Compound, Symmetry, Case, Theory, Remark, Result, lab value
euclase (BeAlSiO4(OH)), -, -, DFT-r2SCAN, -, highest polar LO phonon frequency 3735 cm-1, -
monoclinic Rb2Ag(SCN)3, P2_1/c, "(110)-oriented surface, outermost layer Rb, subsurface N and N, from the bulk band edges", DFT-r2SCAN, -, surface EA 1.58 eV, -
Zr2WSi2, P4/mbm, "(100) surface, 6.7 Å film", DFT-r2SCAN, -, surface energy per unit area 2.66 J m-2, -
rhombohedral praseodymium orthoaluminate, R-3c, -, "r2SCAN, at 300 K with vibrations", -, vibrationally corrected r²SCAN volume at 300 K 10.88 Å³ per atom, volume = 10.78 Å³/atom (diffraction)
monoclinic zirconium oxide, P2_1/c, interstitial F next to Al at the Zr position, DFT-HSE06, Al_Zr–F_i can rearrange into a lower defect, metastable ε(-/2-) − Ev 1.77 eV; metastable Ec − ε(-/2-) 3.44 eV, -
trigonal YInTeO6, P312, -, DFT-r2SCAN, -, frequency of the most intense IR-active phonon 498 cm-1; IR intensity of the most intense mode 1823 km/mol; total integrated IR intensity 6671 km/mol; highest polar LO phonon frequency 724 cm-1, -
hexagonal Hf6BP2, P-62m, -, DFT-r2SCAN, "metallic, and in good metals electrons carry most of the heat", Pugh's ratio B/G 1.52; vl 4.95 km s⁻¹; S-wave velocity VS 2.93 km s⁻¹; Debye-averaged speed of sound 3.24 km s⁻¹; Debye characteristic temperature 375 K; minimum phonon thermal conductivity 0.91 W m-1 K-1, -
tetragonal cadmium diarsenide, P4_12_12, -, WC, -, computed band gap 0.68 eV, "CdAs2 (I4122): band gap = 0.99 eV (300 K, optical absorption)"
tetragonal LaZn2PN4, I-42m, electrons as charge carriers, r2SCAN + spin-orbit coupling, -, Seebeck coefficient S at T = 600 K and doping concentration 1e+18 cm⁻³ -445 μV/K; Seebeck coefficient S at T = 600 K and doping concentration 1e+19 cm⁻³ -252 μV/K; Seebeck coefficient S at T = 600 K and doping concentration 1e+20 cm⁻³ -95 μV/K, -
"rhombohedral Bi2Te2S(0001)/cubic Si(110), fit 2", -, -, r2SCAN+rVV10, -, work of separation per unit area 0.847 J m-2; minimum distance across the interface d_min 2.50 Å; interfacial dipole shift -0.120 eV, -
rhombohedral Li2Ti2O3, R-3m, -, DFT-r2SCAN, -, shear modulus 128 GPa; E-modulus 303 GPa, -
cubic MgZrPdCu, F-43m, -, DFT-r2SCAN, -, shear modulus 38.6 GPa; E-modulus 105 GPa; ν 0.35; volumetric mass density 7.07 g/cm³; bulk modulus −V(∂P/∂V) 120 GPa; universal anisotropy factor AU 0.24, -